Simulation summary

Task: estimate the GGA-PBE result for Zr3TiN4 [Pm-3m].
Answer: volume 11.7 Å³ per atom

Q: What does GGA-PBEsol give for YMg2Cd [F-43m]?
A: The volume is 22.8 Å³ per atom.

Q: What does PBE+D3(BJ) give for MgZn2O3 [I-4m2]?
A: The volume is 12.1 Å³ per atom.

Task: estimate the PET-OMat-S (machine-learned potential) result for delafossite CuAlO2 [R-3m].
Answer: volume 10.2 Å³ per atom
Experiment gives it a volume of 10.04 Å³/atom (diffraction).

Q: What does GGA-PBE give for BaAl2S4 [I-4]?
A: The volume is 26.9 Å³ per atom.

Q: What does GGA-PBEsol give for B2 LiHg?
A: The volume is 17.3 Å³ per atom.
When it is measured, the volume is 17.76 Å³/atom (diffraction).

Q: What does GGA-PBE give for Lu3O4Br [P4/mmm]?
A: The volume is 16.8 Å³ per atom.

Task: estimate the r2SCAN+rVV10 result for NiMnCl6 [R-3].
Answer: volume 19.6 Å³ per atom

Task: estimate the r²SCAN result for Fe2VAl [I4/mmm].
Answer: volume 11.3 Å³ per atom

Task: estimate the r²SCAN result for rock-salt ZrC [Fm-3m] (+3% uniaxial strain along [110]).
Answer: volume 13.3 Å³ per atom
Experimentally, unstrained ZrC (Fm-3m) has a volume of 12.98 Å³/atom (298 K, diffraction).

Q: What does r²SCAN give for SrCaZr2O6 [Pmc21]?
A: The volume is 13.4 Å³ per atom.

Task: estimate the r²SCAN result for YNiBi2 [P4/nmm].
Answer: volume 24.1 Å³ per atom